B2 ScIr (Pm-3m) / HSE06+D3 / formation energy: -1.27 eV per atom [experimental value: formation enthalpy = -179.4 kJ/mol (powder, direct synthesis calorimetry)]
iridium tetrafluoride (IrF$_4$) (Fdd2), at 2.5 GPa / r2SCAN meta-GGA / net magnetic moment: 0.20 μB per atom
layered lithium cobalt oxide (R$\bar{3}$m) / AM05 / elastic constant C33: 219 GPa / elastic constant C44: 58.2 GPa / elastic constant C66: 126 GPa
La2PdGa3Ge4 (P-4m2) / r2SCAN meta-GGA / formation energy: -0.54 eV per atom
amorphous Si51B32Al17 oxynitride with 9% N / r2SCAN with HSE06's shift (remark: a learned potential made the glass) / theoretical Tauc gap: 6.659 eV / refractive index at 633 nm: 1.530
jadarite (NaLiHSiB$_3$O$_8$) / PBE0 / elastic constant C33: 128 GPa / elastic constant C44: 32.2 GPa / elastic constant C66: 29.0 GPa
C$_7$H$_{13}$N$_3$O$_3$ (P2$_1$) / HSE06 hybrid DFT / theoretical band gap: 5.21 eV
PdSe (P42/mbc), Pd vacancy, site 8h at 0.23 0.36 0, in the growth that favours it most / r2SCAN with HSE06 band edges / formation energy with Fermi level in mid gap: 1.49 eV
Sc$_2$NiAl$_8$ (P4/mmm), (113) slab, outermost layer 2 Al, subsurface ScAl / r2SCAN meta-GGA / surface energy: 1.39 J/m²
Mo$_2$Ni$_7$ (C2/m) / SevenNet-l3i5 (machine-learned potential) / bulk modulus: 205 GPa
CaPO3F·2H2O (P-1) / r2SCAN+rVV10 / hole mass (at 14° from the normal to the bc plane): 3.9 m_e / hole mass (at 22° from the normal to the ac plane): 14 m_e / hole mass (at 10° from [01−1]): 25 m_e
C$_7$H$_5$CdN$_3$S$_2$ (P2$_1$/c) / r2SCAN+rVV10 / theoretical least direct gap: 3.46 eV
SrAgSn3 (Cmcm) / r2SCAN meta-GGA / interband ε2 (3 eV): 15 / interband ε2 (5 eV): 4.4
TlAg2InBr6 (R3) / r2SCAN + SOC / valence spin splitting: 12 meV / valence spin splitting coefficient α: 0.12 eV Å / conduction spin splitting: 0.00 meV
NbPtPd$_4$ (Cmmm) / PET-OMat-S (machine-learned potential) / bulk modulus: 180 GPa
MgCr3O(PO4)3 (P21/m) / HSE06 hybrid DFT / theoretical least direct gap: 3.40 eV
Mg$_2$ZnTe$_3$ (Cc) / r2SCAN+rVV10 / electron density of states mass: 0.18 m_e / effective density of conduction states at 300 K: 1.9e+18 per cm³ / distance to the next conduction band: 0.38 eV / hole mass: 0.78 m_e / hole density of states mass: 1.9 m_e / effective density of valence states at 300 K: 6.6e+19 per cm³
CeNi$_3$In$_6$ (Pmmn) / r2SCAN meta-GGA / hydrostatic bulk modulus: 84.1 GPa
La$_3$ThO$_5$N (P2$_1$/m) / r2SCAN meta-GGA / formation energy: -3.38 eV per atom
CsZr$_4$N$_5$ (R$\bar{3}$m) / r2SCAN+rVV10 / volume: 14.1 Å³ per atom
Ba$_3$Al$_2$P$_4$ (Pnma) / r2SCAN+rVV10 / volume: 27.0 Å³ per atom
Hf$_2$ZnSi (P2$_1$/m) / r2SCAN meta-GGA / colour CIELAB (L*): 73 / colour CIELAB (a*): 0.00 / colour CIELAB (b*): 5 / colour CIELAB (C*): 5
Mn$_2$(SO$_3$)(OH)$_2$ (Pnma) / r2SCAN+U / hole mass (along c): 6.8 m_e / hole mass (along a): 14 m_e / hole mass (along b): 39 m_e
Hf2ZrNbS8 (P3m1), +1.6% uniaxial strain along [1-100] / optB88-vdW / theoretical band gap: 0.00 eV
Mg2SnSiP4 (I-4) / strained cells' levels (r2SCAN, without spin-orbit coupling) / electrons' deformation potential: 2.0 eV
Ti2AlN (P63/mmc), +3.38% shear strain between [0001] and [11-20] / r2SCAN meta-GGA / electron-phonon coupling constant λ: 0.288 / electrons' mean free path at 300 K: 7.913 nm
Cs$_3$NbH$_8$ (Cm) / r2SCAN meta-GGA / theoretical least direct gap: 2.80 eV
arsenic dioxide (AsO$_2$) (P$\bar{1}$), 600 K / r2SCAN+rVV10 / lattice thermal conductivity (a): 3.3 W/(m K) / lattice thermal conductivity (b): 1.5 W/(m K) / lattice thermal conductivity (c): 4.2 W/(m K)
Sr5Bi2OS (P4/mmm) / r2SCAN+rVV10 / mean electron effective mass: 0.29 electron masses
Ta3Ga (P4/mmm) / r2SCAN meta-GGA / lowest optical phonon at the zone centre (negative if imaginary): 116.0 cm⁻¹
Ag4CuF6 (P4/mnc) / HSE06 hybrid DFT / theoretical least direct gap: 2.43 eV
Pm-3m YZn(100) on P21/m Ir4Si5(001) / r2SCAN+rVV10 / work of separation: 3.31 J/m² / shortest distance across: 2.72 Å / contact potential: -1.21 eV